Calculated properties

[r2SCAN+rVV10] As4Ba2Mn2Sn (space group P-4m2): decomposition energy ΔE_d (compound minus competing phases) = 41 meV/atom
[r²SCAN] Co2B2O5 (space group P-1): density = 4.20 g/cm3, decomposition energy ΔE_d (compound minus competing phases) = 56 meV/atom
[GGA-PBEsol] MgGeN2 (space group P3m1): cell volume per atom = 12.0 Å³ per atom
[GGA-PBE] 4H-Ag (space group P63/mmc), started as P63/mmc: average DOS within approximately ±0.2 eV of the Fermi level = 0.275 states/eV per atom, structural energy difference ΔE relative to the fcc phase = 3.41 meV/atom
[LDA] AgAu, (11-20) film, about 9 Å thick ({110} on the underlying cubic axes), with Hg for the outermost Ag: average DOS within approximately ±0.2 eV of the Fermi level = 0.319 states/eV per atom
[GGA-PBEsol] hexagonal diamond Si (space group P63/mmc) (remark: doubtful): linear CTE α_avg (300 K) = 1.938 ppm/°C; vs measured: Si (phase not stated): linear thermal expansion coefficient 2.6 10⁻⁶/K (thermally oxidized Si substrate)
[GGA-PBE] Pt2Pd3, (100) film, about 8 Å thick ({211} on the underlying cubic axes), with Zn for the outermost Pd: vacuum work function = 4.68 eV
[the learned potential PET-OMATPES, at its own relaxed structure and not DFT's] AgNiO6Pt2 (space group Immm): volume after relaxation with a machine learning potential = 11.22 Å³ per atom, E_f (MLIP energies, MLIP-relaxed geometries) = -0.612 eV atom⁻¹, energy relative to competing phases from a machine-learning potential at its own optimized geometries = 51 meV/atom
[r²SCAN] Li2O2 (space group C2/m): magnetic moment = 0.00 μ_B/atom
[GGA-PBEsol] Pt (space group Fm-3m), +3% uniaxial strain along [110]: cell volume per atom = 15.1 Å³ per atom; vs measured: unstrained Pt (Fm-3m): volume 15.09 Å³/atom (diffraction)
[r²SCAN] CdHg2 (space group I4/mmm), (110) surface plane: vacuum work function = 4.00 eV
[r²SCAN] Mo3Rh (space group Pm-3n): formation energy per atom = 0.01 eV atom⁻¹
[HSE] BrClSr (space group P4/nmm): cell volume per atom = 29.0 Å³ per atom
[HSE] BiRhS (space group P2_13): computed bandgap = 0.94 eV
[HSE] LiBe(SO4)F (space group C2): formation energy per atom = -2.20 eV atom⁻¹
[GGA-PBEsol] Hg3Pb (space group Cmmm): magnetic moment = 0.00 μ_B/atom
[GGA-PBEsol] As2CaNi2 (space group I4/mmm) (remark: without LO-TO splitting): top zone-centre optical mode = 251 cm-1
[GGA-PBE] beta-AlGaO3: lattice parameter along the a axis = 12.16 angstrom, unit-cell parameter b = 2.992 angstrom, c lattice constant = 5.785 angstrom, density = 4.710 g/cm3, average nearest-neighbour interatomic distance = 1.866 angstrom, lattice parameter β (conventional cell) = 104.3 degrees
[r²SCAN] Cs3F7Sn2 (space group Fmm2): cell volume per atom = 24.2 Å³ per atom
[GGA-PBEsol] zinc-blende CdTe (space group F-43m), -1.5% biaxial strain in the (001) plane (remark: without LO-TO splitting): top zone-centre optical mode = 147 cm-1; vs measured: unstrained CdTe (F-43m): highest zone-centre phonon 141 cm⁻¹ (Raman scattering)
[r2SCAN+rVV10] HfS3Se2 (space group Cmcm): density = 5.19 g/cm3, cohesion energy = 4.26 eV atom⁻¹, total DOS at the Fermi energy = 0.055 per eV per atom
[GGA-PBEsol] CSnTi2 MAX phase: ρ(300 K) = 13.4 uOhm cm
[GGA-PBE] MoSe4V, sheet: magnetic moment = 0.14 μ_B/atom
[r²SCAN] AlGeK (space group P-6m2): computed direct band gap = 0.86 eV
[GGA-PBEsol] Fe3Y (space group R-3m), +2% biaxial strain in the (0001) plane: average DOS within approximately ±0.4 eV of the Fermi level = 1.040 states/eV per atom, spin polarization near the Fermi level = -11.63 %, highest spin moment of any atom = 1.994 μ_B, ΔE vs. the undeformed cell = 7.664 meV/atom, avg. in-plane stress (+ = tension) = 4.105 GPa; vs measured: unstrained Fe3Y (R-3m): ordered moment 1.77 μB (polycrystal, for Fe, 2 K, mean over Fe sites)
[r²SCAN] ErFe2Si2 (space group I4/mmm) (remark: 4f moments left out): magnetic moment = 0.99 μ_B/atom
[PBEsol, quasi-harmonic to first order] As3PSc5 (space group P4/nmm): average linear thermal expansion coefficient at 300 K (PBEsol) = 10.3 ppm/°C, DFT-PBEsol average linear TEC in the range 300–1000 K = 11.0 ppm/°C, average Grüneisen parameter at 300 K (PBEsol) = 1.41
[r²SCAN] BeP2 (space group I4_1/amd): magnetic moment = 0.00 μ_B/atom
[r²SCAN] BeS2Zn (space group P-4m2): conduction-band effective mass = 0.41 m_0
[r2SCAN+U] LiCrMo2O8 (space group P2): cell volume per atom = 10.5 Å³ per atom
[r²SCAN] AsPd5Tl (space group P4/mmm), +1% uniaxial strain along [100]: c lattice constant = 7.103 angstrom, density = 11.59 g/cm3, average nearest-neighbour interatomic distance = 2.602 angstrom, shortest center-to-vertex distance in the Pd coordination polyhedron = 2.491 angstrom, largest Pd–ligand distance in the first coordination shell = 2.916 angstrom, mean strain normal to the load axis = -0.388 %; vs measured: unstrained AsPd5Tl (P4/mmm): a = 4.001, c = 7.043 Å (powder XRD)
[GGA-PBEsol] rhombohedral BaTiO3 (space group R3m), +1.5% uniaxial strain along [0001]: lowest zone-centre optic mode frequency (negative when imaginary) = 156.8 cm-1, lattice thermal conductivity at 300 K, averaged over x, y and z = 5.612 W/mK, κ_L perpendicular to c at 300 K = 5.994 W/mK, isotopically pure lattice thermal conductivity κ_pure at 300 K, averaged over x, y and z = 5.633 W/mK; vs measured: unstrained BaTiO3 (P4mm): thermal conductivity 3 W/(m K) (ceramic), thermal conductivity 5.5 W/(m K) (in the basal plane, 300 K, steady state)